Al1 B1 N2 [#115], +0.75% (110) biaxial strain / PET-MAD-S 1.6 (machine-learned potential) / average volume per atom: 8 Å³ per atom
La2 O5 Pd1 Ra1 [#127] / r²SCAN / average volume per atom: 16 Å³ per atom
LaGa3O3 [P1] / r²SCAN / average volume per atom: 14 Å³ per atom
TaZn7 [Fm-3m], +3% uniaxial strain along [111] / PET-OMAD-S (machine-learned potential) / average volume per atom: 15 Å³ per atom
Au1 In3 Sb4 [#123] / PBEsol / average volume per atom: 26 Å³ per atom
Cd1 Hf1 Rh4 Zn2 [#123] / PBEsol / average volume per atom: 15 Å³ per atom
PtNb4S8 [P63/mmc] / r²SCAN / average volume per atom: 18 Å³ per atom
tetragonal rutile stannic oxide, -1% (100) biaxial strain / rigid-ion Morse (force field) / average volume per atom: 12 Å³ per atom [observed: unstrained SnO2 (P42/mnm): volume = 11.91 Å³/atom (diffraction)]
Au4 In9 Y11 [#65] / r²SCAN / average volume per atom: 25 Å³ per atom
S4 Sc2 Sr1 [#63] / r²SCAN / average volume per atom: 22 Å³ per atom [observed: S4 Sc2 Sr1 (Pnma): volume = 21.44 Å³/atom (diffraction)]
SiBr3 [R-3] / r²SCAN+D3(BJ) (remark: doubtful: two programs disagree under rev-vdW-DF2) / average volume per atom: 33 Å³ per atom [observed: SiBr3 (C2/m): volume = 33.76 Å³/atom (173 K, diffraction)]
Au5 Ta1 [#65] / PBEsol / average volume per atom: 17 Å³ per atom